Calculated properties

crystal, space group, case, method, remark, result, experimental value
GdNpCl6, C2, -, r2SCAN+rVV10 shifted to the HSE06 gap, -, "RI at 589 nm (close to the ab-plane normal) 1.71; index of refraction at 589 nm along a principal axis tilted 31° from a 1.75; n (λ = 589 nm, E at 31° to b) 1.79", -
MgGeAs2, I-42d, "Nb substituting for Mg, 1 in 10", DD-RSH-CAM, -, calculated gap between the highest occupied and lowest unoccupied levels 0.535 eV; net magnetic moment of the simulation cell (spin only) 1 μB; largest on-site spin moment 0.661 μB, -
amorphous Co0.64B0.27P0.09 alloy, -, -, r²SCAN, a learned potential made the glass, density ρ 7.73 g/cm3, -
rhombohedral MoS2, -, -, r2SCAN+rVV10 and r2SCAN, -, second-order elastic constant C11 234 GPa; second-order elastic constant C12 61.9 GPa; second-order elastic constant C13 13.2 GPa; second-order elastic constant C33 43.9 GPa; second-order elastic constant C44 15.6 GPa; second-order elastic constant C14 3.8 GPa, "C33 48.3 GPa (extrapolated to the bulk, at room temperature, by Raman spectroscopy of interlayer modes, on thin flakes of 2 to 13 layers), C44 16.9 GPa (3-layer polytype, Raman interlayer shear modes)"
La2NiSn4, Amm2, -, r²SCAN, "metallic, and in good metals electrons carry most of the heat", bulk modulus divided by modulus of rigidity 1.74; longitudinal sound velocity 3.98 km s⁻¹; speed of sound (transverse waves) 2.27 km s⁻¹; average elastic wave velocity vm 2.52 km s⁻¹; θ_Debye 252 K; amorphous limit of the lattice thermal conductivity 0.53 W m⁻¹ K⁻¹, -
AlB2-type YSi2(10-10)/TiTc(110), -, -, r2SCAN+rVV10, -, work of separation W_sep 3.66 J m⁻²; shortest nearest-neighbour distance across the interface 2.29 Å; contact potential difference Φ(YSi2) − Φ(TiTc) -0.03 eV, -
Ir2AgAuSn8, I4/mmm, -, r²SCAN, -, lattice parameter a 6.500 Å; c lattice constant 13.21 Å; density ρ 9.756 g/cm3; mean nearest-neighbor separation 2.798 Å; shortest Au–neighbor distance in the first coordination shell 2.877 Å; largest Au–ligand distance in the first coordination shell 2.877 Å, -
BaNiCu4, P-6m2, -, r²SCAN, -, cell volume per atom 16.1 A^3/atom, -
AuZr4N3, P63/mmc, -, r²SCAN, -, average Bader volume per Au atom 26.1 Å3; average Bader volume per Zr atom 12.5 Å3; average Bader volume per N atom 12.7 Å3, -
MgRhSi3, Imm2, -, r²SCAN, -, second-order elastic constant C11 138 GPa; second-order elastic constant C12 78.3 GPa; second-order elastic constant C13 59.6 GPa; second-order elastic constant C22 174 GPa; second-order elastic constant C23 102 GPa; second-order elastic constant C33 260 GPa, -
Ag2CdSnS4, Pc, "(010) surface, ending in AgCdS2 over SnS, from the bulk band edges", HSE06, -, CBM depth below vacuum 4.86 eV, -
Zr4InAl, C2/m, -, r²SCAN, -, electric field gradient Vzz at In 13.6 ×10²¹ V/m²; EFG asymmetry (In) 0.31; magnitude of e²qQ/h at the In site 254 MHz; highest ν_NQR(In) 42.1 MHz; electric field gradient Vzz at Al 2.18 ×10²¹ V/m²; EFG asymmetry (Al) 0.82, -
(100) Bi2S6O21 surface, P-1, "outermost layer 2 O (out of SO2), subsurface O (out of SO), O, S (out of SO), S (out of SO2) and 2 O, from the bulk band edges", HSE06, -, CBM depth below vacuum 3.69 eV, -
K2Mg2PoO6, C2/m, -, r2SCAN shifted to the HSE06 gap, -, refractive index at 589 nm normal to the ab plane 1.78; index of refraction for a-polarized light (589 nm) 1.88; refractive index along the b axis at 589 nm 1.88, -
Ag6HgAl6O13, R-3, -, r²SCAN, -, heat of formation -2.01 eV atom⁻¹, -
Ga3Al2N2As3, R3m, "(11-20) surface, 7.3 Å film", PBEsol, -, mean nearest-neighbor separation 2.143 Å; film thickness (nucleus to nucleus) 7.012 Å; smallest interatomic separation 1.840 Å, -
U2Fe12P7, P-6, -, r²SCAN, -, mean atoms-in-molecules (AIM) charge on U 1.55 e; mean atoms-in-molecules (AIM) charge on Fe 0.26 e; mean atoms-in-molecules (AIM) charge on P -0.89 e, -
Y4Fe3C5, C2/m, -, r²SCAN, -, density ρ 5.31 g/cm3, -
SrPdBi2O6, R3, "substitutional Te on the Bi site (site 2 of 2), 1 out of 8", PBEsol, -, net magnetic moment of the simulation cell (spin only) 1 μB; largest on-site spin moment 0.512 μB, -
Si2CSn, Fmm2, -3% (010) biaxial strain, BEEF-vdW, -, cell volume per atom 18.3 A^3/atom, -
Hf2Ti4In3, C2/m, -, r²SCAN, -, mean atoms-in-molecules (AIM) charge on Hf 0.49 e; mean atoms-in-molecules (AIM) charge on Ti 0.62 e; mean atoms-in-molecules (AIM) charge on In -1.15 e, -
TiIrCuAl, F-43m, -, r²SCAN, -, calculated electronic band gap 0.00 eV, -
MgGa2SnN4, I-42m, -, r²SCAN, -, bulk modulus B 163 GPa, -
CdZn2Te3, Cc, "Te monovacancy, 4a (0.13, 0.26, 0.87), allowed μi giving the lowest defect ΔHf", r2SCAN+rVV10 with HSE06 band edges, further charges may be stable, formation energy E_f of the defect with charge -4 for a Fermi level at the top of the valence band 9.78 eV, -
Zn2STe, R3m, -, PBEsol, -, wavenumber of the lowest-lying optical phonon at the Brillouin zone centre (negative if imaginary) 35.04 cm⁻¹, -
ErAsTe, Pnma, -, r²SCAN, -, Fröhlich coupling constant α for electrons 0.170; conduction-band polaron binding energy 3.1 meV; m*_pol (electron) 0.18 m0; effective longitudinal optical phonon frequency 18 meV, -
PtIrO4, P2/m, -, r²SCAN, -, total magnetic moment per atom 0.00 μB per atom, -
ZnGa2Te3S, P1, -, r2SCAN+rVV10, -, "Zn 3d orbital occupancy per atom 10; zinc 3d band centre (filled states only, valence band top at zero) -6.92 eV; Ga 4s orbital occupancy per atom 1.1; gallium 4s band centre (filled states only, valence band top at zero) -7.18 eV; Ga 4p orbital occupancy per atom 1.9; Te 5s orbital occupancy per atom 1.7", -
Ti8IrSi2, C2/m, -, r²SCAN, -, ⟨ε2^inter⟩ (800–2500 nm) 45, -
TlGaMo2O8, P-3m1, -, r2SCAN shifted to the HSE06 gap, -, optical absorption edge at 1 μm⁻¹ (direct transitions only) 5.35 eV; calculated onset energy in excess of the band gap Eg 0.08 eV; optical absorption edge at 10 μm⁻¹ (direct transitions only) 5.43 eV; 589 nm absorption coefficient due to k-conserving transitions 0.00 per μm; photovoltaic efficiency limit of a 0.5 μm film from direct optical transitions 0.0 %, -
FeRh2Ir5, I4/mmm, -, r2SCAN + spin-orbit coupling, -, Fe orbital magnetic moment (spin quantization axis along a) 0.081 μB; Rh orbital magnetic moment (spin quantization axis along a) 0.009 μB, -
KSbB2O6, Cc, T/K = 300, r²SCAN, -, 100 × F_cubic/F_harmonic at classical thermal displacements 13, -